Calculated properties

Measurements on FeS2 (Pa-3) find a = 5.414 Å (single crystal, 143 K, single-crystal X-ray diffraction). Within revPBE, pyrite FeS2 (Pa-3) is found to have a cell length a of 5.434 Å.